Calculated properties

PBEsol run on Ni3AgSn2Bi (Cm, no. 8), (010) surface plane, 10.4 Å film finished: work function = 4.49 eV
r²SCAN+rVV10 run on BaScAs (P4/nmm) finished: mean Bader charge (Ba) = 0.93 e, mean Bader charge (Sc) = 1.24 e, mean Bader charge (As) = -2.17 e
r²SCAN+rVV10 run on Fm-3m LaMg3(110) on P63mc AlN(11-20) finished: shortest distance across = 2.13 Å, interface dipole = -0.229 eV
r²SCAN+rVV10 run on NaTlCa2Br6 (R3, no. 146) finished: energy above hull = 36 meV/atom, cohesive energy = 3.59 eV/atom, density = 4.01 g/cm³, formation energy with spin-orbit coupling = -1.886 eV/atom
r2SCAN run on MoCrIr2 (P4/mmm, no. 123) finished: calculated band gap = 0.00 eV
r²SCAN+rVV10 run on hexagonal MoN(10-10) grown on tetragonal BaCu2O2(001) (remark: this method failed a lab check: work of separation) finished: work of separation = 1.28 J/m²
r2SCAN run on SrPdPtSn2 (P4/nmm, no. 129) finished: absorption of a small sphere in water (400 to 700 nm) = 35 μm²/μm³, absorption of a small sphere in water (700 to 1350 nm) = 4.4 μm²/μm³
HSE06 run on CaY3 (P-6m2, no. 187), Zr atom occupying an Y lattice site (next to 12 Y), 1 in 27 finished: density of states within about 0.4 eV of the Fermi level = 1.224 states/eV per atom
r2SCAN run on orthorhombic perovskite SrRuO3 finished: shear modulus = 77 GPa; vs experimental value: shear modulus = 60.1 GPa (sound velocities)
HSE06 run on NbV3O8 (Cmmm) (remark: the magnetic order is undecided) finished: largest atomic moment = 1.50 μB, magnetisation = 0.38 T, lead of parallel spins over the best other order = 1 meV per magnetic atom
r²SCAN+U run on MnSc2CrO6 (P21/c, no. 14) finished: electron mass (along a) = 1.9 m_e, electron mass (along b) = 3.7 m_e, electron mass (normal to the ab plane) = 45 m_e
r²SCAN+rVV10 shifted to the HSE06 gap run on TiVSe2I2 (Imm2, no. 44) finished: calculated onset above band gap = 0.13 eV, onset of direct absorption at 10 per μm = 2.26 eV, direct absorption at 589 nm = 2.5 per μm, efficiency of an ideal solar cell 0.5 μm thick by direct absorption = 22.9 %
PBEsol run on CdAs2 (P21/c, no. 14), (001) surface plane, 4.1 Å film finished: surface ionization energy = 5.16 eV
HSE06 run on M-type LuTaO4, +1% biaxial strain in the (001) plane finished: longest distance from O to its first shell of neighbours = 1.936 Å, strain normal to the (001) plane = -0.823 %
r2SCAN run on alpha-PbO2 (Pbcn, no. 60), +1.6% uniaxial strain along [001] finished: volume = 13.9 Å³ per atom; vs experimental value: unstrained PbO2 (Pbcn): volume = 13.49 Å³/atom (diffraction)
HSE06 run on 4H-SiC, native C interstitial adjacent to N at an interstitial site (remark: N_i can rearrange into a lower defect) finished: binding energy (positive if they attract) (Fermi level at the valence band's top) = 2.47 eV, binding energy (positive if they attract) (Fermi level at mid-gap) = 4.54 eV, binding energy (positive if they attract) (Fermi level at the conduction band's bottom) = 1.89 eV, binding energy (positive if they attract) (between neutral defects) = 3.30 eV
GLLB-SC run on Sn3S4Se2, free-standing 2D crystal finished: hole mass (harmonic mean over directions) = 0.448 m_e
r²SCAN+rVV10 run on RbAu2P (Cmcm, no. 63) finished: gap slope with pressure = -42.2 meV/GPa, calculated gap slope with log volume = 1.06 eV, calculated least direct gap slope with log volume = 0.61 eV, hydrostatic bulk modulus = 25.1 GPa
r2SCAN run on IrGe on GaSb(001) finished: interface energy = 0.89 J/m²
HSE06 run on CuMnVS4 (Imma) finished: calculated band gap = 0.00 eV
r²SCAN+rVV10 run on RbAgPtCl6 (P312, no. 149) finished: mean Bader basin volume (Rb) = 28.6 Å³, mean Bader basin volume (Ag) = 20.1 Å³, mean Bader basin volume (Pt) = 14.2 Å³, mean Bader basin volume (Cl) = 30.9 Å³
HSE06 run on C28H32N6 (P-1, no. 2) finished: calculated least direct gap = 4.51 eV, calculated band gap with spin-orbit coupling = 4.49 eV
PBEsol run on CaAg3B (P-6m2, no. 187) finished: bulk modulus = 82 GPa
r2SCAN run on SrNi2Al9 (P6/mmm) finished: rms displacement at 298 K (Sr, c) = 0.094 Å, rms displacement at 298 K (Sr, perpendicular to c) = 0.130 Å, rms displacement at 298 K (Ni, c) = 0.072 Å, rms displacement at 298 K (Ni, perpendicular to c) = 0.068 Å, rms displacement at 298 K (Al, c) = 0.086 Å, rms displacement at 298 K (Al, perpendicular to c) = 0.093 Å